MgOsO4 in #65 by r2SCAN+D3(BJ) => volume 10.7 Å^3/atom
CaLaAgIn in #216 by r2SCAN => volume 28.3 Å^3/atom
B2 TiAu in #221, at 5 GPa by PBEsol => volume 16.2 Å^3/atom [experimental value: TiAu (Pm-3m) at ambient pressure: volume = 17.23 Å³/atom (diffraction)]
Ca5Pt4Au in #123 by r2SCAN => volume 21.4 Å^3/atom
yttrium indium oxide (YInO3) in #221 by HSE06 => volume 13.5 Å^3/atom [experimental value: YInO3 (P63cm): volume = 13.86 Å³/atom (diffraction)]
BaZnAsH in #129 by PET-MAD-S 1.6 (machine-learned potential) => volume 21.3 Å^3/atom
Cs3CuCd2Br9 in #164 by r2SCAN+rVV10 => volume 31.3 Å^3/atom
perovskite barium zirconium sulfide in #62 by r2SCAN+rVV10 => volume 24.9 Å^3/atom
C6H18N2O10Te2V2 in #14 by r2SCAN+U+rVV10 => volume 9.3 Å^3/atom [experimental value: volume = 9.60 Å³/atom (100 K, diffraction)]
HfSnWSe6 in P21/m by r2SCAN+rVV10 => volume 24.3 Å^3/atom
SrRhAlSi2 in #119 by r2SCAN => volume 18.1 Å^3/atom
La4BiTeSe2 in #10 by r2SCAN+rVV10 => volume 31.5 Å^3/atom